[PET-OMat-S (machine-learned potential)] OsGa3 in #136, biaxial ε∥ = +2.4%, (001) plane: volume = 18.8 Å3/atom
[MACE-MPA-0 (machine-learned potential)] Sr2NiCu in #194: volume = 30.7 Å3/atom
[PET-OMat-S (machine-learned potential)] copper zinc tin sulfide in #39: volume = 20.6 Å3/atom; vs expt.: Cu2ZnSnS4 (I-4): volume = 20.02 Å³/atom (293 K, diffraction)
[PBEsol] anticotunnite lithia, biaxial ε∥ = +1.5%, (100) plane: volume = 7.8 Å3/atom; vs expt.: unstrained Li2O (Fm-3m): volume = 8.18 Å³/atom (diffraction)
[PET-MAD-S 1.6 (machine-learned potential)] LuInSe2 in #160, biaxial ε∥ = -1%, (0001) plane: volume = 27.3 Å3/atom
[r2SCAN] alpha-cesium fluorosulfite: volume = 21.1 Å3/atom
[r2SCAN] SrTe2 in #140: volume = 35.2 Å3/atom
[r2SCAN] Cs4PrDy2BiSeS7 in #8: volume = 30.6 Å3/atom
[HSE06+D3] ZrTeSe4 in #10: volume = 27.2 Å3/atom
[r2SCAN] InGa4Al3As8 in R3m: volume = 23.5 Å3/atom
[r2SCAN] Dy3Pt5Ga6 in #59: volume = 17.8 Å3/atom
[r2SCAN] La2Rh3ZnGe4 in #115: volume = 18.9 Å3/atom
[r2SCAN] Sc6AuSb2 in #189: volume = 23.0 Å3/atom
[LDA] RbLiHgSe2 in #119: volume = 24.7 Å3/atom
[SevenNet-l3i5 (machine-learned potential)] PbTiAs2O8 in #12, biaxial ε∥ = +3%, (010) plane: volume = 15.5 Å3/atom
[r2SCAN] Zr4TcPd11 in I4/mmm: volume = 16.0 Å3/atom
[r2SCAN] BaPt(SO4)2 in #12: volume = 15.9 Å3/atom
[r²SCAN+D3(BJ)] IO2F in Cc (remark: doubtful: it relaxed to a cell whose proportions differ from the given one's by over 8%): volume = 15.6 Å3/atom
[MACE-MPA-0 (machine-learned potential)] Cs2Pd2PtSe4 in #69, biaxial ε∥ = -1.5%, (010) plane: volume = 30.1 Å3/atom
[r2SCAN] La2InAl2 in #127: volume = 27.3 Å3/atom
[r²SCAN+rVV10] VRuBi in #129: volume = 18.4 Å3/atom
[SG4] Sn3Si5GeC3 in #8: volume = 18.0 Å3/atom
[r2SCAN] Ba5Au2 in C2/c: volume = 45.5 Å3/atom
[r²SCAN+rVV10] KAcS2 in P63/mmc: volume = 30.9 Å3/atom